cubic PdTe2 in Pa-3
functional: linear response in r²SCAN
electron-phonon interaction constant λ: 0.83
lab value: PdTe2 (P-3m1): electron–phonon coupling constant 0.572 (by McMillan's formula, McMillan equation)